First-principles data

* wurtzite aluminum antimonide (#186), -2.25% equibiaxial strain in (0001): PET-MAD-S 1.6 (machine-learned potential) average κ<sub>L</sub> at 300 K 38.63 W/(m K), phonon thermal conductivity perpendicular to the c-axis at 300 K 37.14 W/(m K), lattice contribution to the c-axis thermal conductivity at 300 K 41.61 W/(m K), κ<sub>l</sub>,avg (300 K, no isotope scattering) 39.47 W/(m K); vs experiment: unstrained AlSb (F-43m): thermal conductivity 57 W/(m K) (300 K, handbook value); unstrained AlSb (cubic, F-43m): thermal conductivity 57 W/(m K) (300 K); unstrained AlSb (zincblende, F-43m): thermal conductivity 0.56 W/(cm K) (polycrystal, 300 K, large grain)
* HfNi<sub>3</sub>Ge<sub>2</sub>(10-10) slab (#194), thickness t = 3.5 Å: r²SCAN near-Fermi-level density of states (DOS, window half-width ≈ 0.2 eV) 0.915 states/eV per atom
* Ni<sub>3</sub>Fe(PO<sub>4</sub>)<sub>4</sub> (#6): r2SCAN+U Fe magnetic moment 3.94 Bohr magnetons
* CaInAlF<sub>6</sub> (#149): r²SCAN dimensionless Fröhlich coupling strength for electrons 8.20, hole polaron coupling constant (Froehlich alpha) 11.4, mean longitudinal optical phonon energy 30 meV